Calculated properties

formula; space group; system; theory; remark; result; measured
monoclinic Ag2Cr2PS6; No. 12; -; r2SCAN; -; occupied S 3p band centre relative to the VBM -3.83 eV; -
trigonal CaZnTe2; No. 162; -; HSE06; -; heat of formation -0.96 eV/atom; -
EuLu2Se4; Pnma; -; HSE06; -; computed minimum direct band gap 1.74 eV; band gap = 1.7 eV (optical)
tetragonal SrAg2Al2; No. 129; -; r2SCAN; -; "shear modulus of elasticity 23.5 GPa; Young's modulus (Y) 62.7 GPa; negative ratio of transverse to axial strain 0.33; ρ 5.40 g cm⁻³; bulk modulus (K) 63.0 GPa; Ranganathan–Ostoja-Starzewski anisotropy index 1.2"; -
Y0.75La0.25B6; No. 221; statistically disordered mixed crystal; r2SCAN; -; "mixing enthalpy ΔH_mix 1.2 meV per atom; regular-solution interaction parameter 0.045 eV per shared site; ρ 3.99 g cm⁻³; excess volume over the linear Vegard interpolation between end members 0.0 %"; -
triclinic C23H18Ag2N12; No. 1; -; r2SCAN+rVV10; -; "elastic stiffness C45 -1.9 GPa; elastic stiffness C46 1.5 GPa; elastic stiffness C56 -1.1 GPa"; -
orthorhombic Eu2PdH4; No. 62; -; r2SCAN shifted to the HSE06 gap; -; "zero-frequency electronic refractive index 2.77; high-frequency dielectric constant ε∞ 7.65; index of refraction at 589 nm 3.74; birefringence in the long-wavelength limit 0.038; optical anisotropy Δn (589 nm) 0.244; lowest photon energy with direct absorption coefficient α_dir ≥ 1 μm⁻¹ 1.92 eV"; -
tetragonal BaAu2O4; No. 88; -; r2SCAN; -; "mean on-site force constant Φii of Ba 96 N/m; mean on-site force constant Φii of Au 454 N/m; mean on-site force constant Φii of O 212 N/m"; -
rhombohedral Sc4PdAu2Ga; No. 166; -; r2SCAN; metallic, and in good metals electrons carry most of the heat; "ratio of bulk modulus to shear modulus 2.73; longitudinal sound velocity 4.44 km s⁻¹; transverse sound velocity 2.20 km s⁻¹; mean sound velocity vm 2.47 km s⁻¹; θD 276 K; minimum lattice thermal conductivity 0.69 W/(m K)"; -
monoclinic La2Os2Ge2C; No. 12; -; r2SCAN; -; DOS at the Fermi level 0.49 per eV per atom; -
Cs2HfBi2; Ibam; -; r2SCAN+rVV10; -; "E_above_hull 0.0 meV per atom; cohesive energy 3.13 eV/atom; ρ 6.00 g cm⁻³; spin-orbit-corrected formation energy per atom -0.459 eV/atom"; -
monoclinic Li2PmErSe4; No. 10; -; r2SCAN; 4f levels left out; "E_above_hull 5 meV per atom; ρ 5.64 g cm⁻³"; -
Chevrel-phase EuMo6Se8; -; -; HSE06; -; computed band gap Eg 0.00 eV; -
orthorhombic Ag3SbS4; No. 31; -; HSE06 + spin-orbit coupling; -; undoped Seebeck coefficient at 900 K in the density-of-states scattering model -664 μV/K; -
K3Sm3ThSe8; R-3m; -; r2SCAN+rVV10; -; CBM effective mass 0.71 m₀; -
CaPo; Fm-3m; -; r2SCAN+rVV10; -; "Ca RMS displacement per axis at 298 K 0.118 Å; Po RMS displacement per axis at 298 K 0.107 Å"; -